DFT results

DFT-PBEsol gives YGaAl in P-6m2, hexagonal a phonon-limited resistivity at 300 K of 26 μΩ cm. DFT-r2SCAN predicts that K3Na2Hg3 in P63/mcm, hexagonal has a ratio of the second-greatest to the greatest of the three principal plasma energies of 0.90. PBEsol, quasi-harmonic to first order gives Ba2Al6S11 in P1, triclinic a mean linear thermal expansion at 300 K by PBEsol of 11.4 10⁻⁶/K, a mean linear thermal expansion from 300 to 1000 K by PBEsol of 12.3 10⁻⁶/K, a mean Grüneisen parameter at 300 K by PBEsol of 0.63 and a thermal pressure coefficient at 300 K by PBEsol of 0.98 MPa/K. DFT-r2SCAN predicts that Mg6RhAl2 in P-62m, hexagonal has a share of sunlight that a flat surface absorbs of 25 %, a plasmonic quality −ε1/ε2 at 532 nm of 0.74, a reflectance at 532 nm of 70 % and a transmittance of daylight through a film 10 nm thick of 18 %. r2SCAN+U predicts that CrO in Cmcm, orthorhombic has a density of 4.73 g/cm³ and an energy above competing phases of 243 meV/atom. r2SCAN+rVV10 predicts that WP2 in Cmc21 has a volume of 15 Å³/atom. When it is measured, the volume is 14.64 Å³/atom (diffraction). DFT-r2SCAN predicts that SnSiTe5 in I-4, tetragonal has a formation energy of 0.0 eV/atom. DFT-PBEsol gives ScAlAs2 in P-4m2, tetragonal (remark: doubtful) a mean electronic relative permittivity of 9.810, a mean lattice thermal conductivity at 300 K of 5.009 W/(m K), a lattice thermal conductivity across the c axis at 300 K of 6.392 W/(m K), a lattice thermal conductivity along the c axis at 300 K of 2.241 W/(m K), a mean lattice thermal conductivity at 300 K with a single isotope of each element of 5.009 W/(m K) and a long-wavelength refractive index (mean over directions) of 3.132. DFT-r2SCAN predicts that rock-salt TaC (biaxially strained by +0.5% in the (001) plane) (remark: without LO-TO splitting) has a highest zone-center phonon frequency of 546 cm-1. DFT-PBE gives NbRuPtTi in P4mm, tetragonal (remark: doubtful) a density of states within about 0.2 eV of the Fermi level of 0.479 states/eV per atom. r2SCAN+rVV10 gives BaIn2As2 in P2/m, monoclinic a density of 5.81 g/cm³, an energy above competing phases of -17 meV/atom and a cohesive energy of 3.54 eV/atom. DFT-PBEsol predicts that GaBAs2 in R3m, rhombohedral has an elastic constant C33 of 227.3 GPa, an elastic constant C44 of 58.53 GPa, a Poisson's ratio (Hill average) of 0.217, a Vickers hardness (empirical estimate) of 9.774 GPa, a longitudinal speed of sound in a polycrystal of 5.801 km/s and a transverse speed of sound in a polycrystal of 3.488 km/s. DFT-PBE predicts that TiTaSi4 in F222, orthorhombic has a formation energy of -0.5 eV/atom. DFT-PBEsol gives Tc2PdAl2 in I4/mmm, tetragonal a logarithmic mean energy of the phonons that couple of 21.5 meV and a product of λ and the phonons' mean square energy of 169 meV². DFT-r2SCAN gives Ba3Ir(CN)3 in P-6, hexagonal a formation energy of -0.6 eV/atom. DFT-HSE06 predicts that GaICl4 in C2/c, monoclinic has a computed band gap of 3.2 eV. DFT-PBEsol gives Ti2CO in R-3m, rhombohedral (lattice fixed to that of Ti2CN) a phonon-limited resistivity at 300 K of 13 μΩ cm. DFT (LDA) predicts that La2GaGe2 in Amm2, orthorhombic has a volume of 23 Å³/atom. DFT-r2SCAN predicts that Li2SiF6 in P21212 has an electronic permittivity by r2SCAN of 1.91. r2SCAN+U gives LiMnVO4 in Cmcm, orthorhombic a density of 3.71 g/cm³. a learned potential, which relaxed it where DFT didn't gives Tc6CoGe in Pmm2, orthorhombic a volume, as a learned potential alone relaxes it of 13.73 Å³ per atom, a formation energy, as a learned potential alone relaxes it of 0.028 eV per atom and an energy above rivals, as a learned potential alone relaxes it of 97 meV per atom. PBE+U predicts that Fe3VO6 in R-3, rhombohedral has a largest atomic moment of 3.80 μB and a magnetisation of 0.33 T. DFT-r2SCAN gives CaNiSn in P213, cubic a density of 5.09 g/cm³, an energy above competing phases of 100 meV/atom, a cohesive energy of 3.73 eV/atom and a states at Fermi level of 0.41 per eV per atom. DFT-r2SCAN gives ScRhSiH in Pnma, orthorhombic a net magnetic moment of 0.0 μB/atom.